DFT results

InGa5N4 [R3m] / r2SCAN meta-GGA / density 6.37 g/cm3 / energy above the convex hull of competing phases 128 meV atom⁻¹ / E_coh per atom 3.97 eV per atom / D(E_F) 0.18 per eV per atom
Zr3GeO8 [I-42m, tetragonal] / PET-OMAD-S (machine-learned potential) / average volume per atom 10.8 A^3/atom; vs expt.: volume 10.91 Å³/atom (diffraction)
C32H26CoF6N4O6 [P-1, triclinic] / r2SCAN+rVV10 / closest H–O contact distance 0.98 Å / closest H–C contact distance 1.07 Å / closest C–O contact distance 1.25 Å / closest N–C contact distance 1.32 Å / d_NN(C–C) 1.34 Å / closest C–F contact distance 1.34 Å
BaAg2Sn3 [P6/mmm, hexagonal] / PET-OMat-S (machine-learned potential) / lowest zone-center optical phonon frequency (negative if imaginary) 30.28 cm-1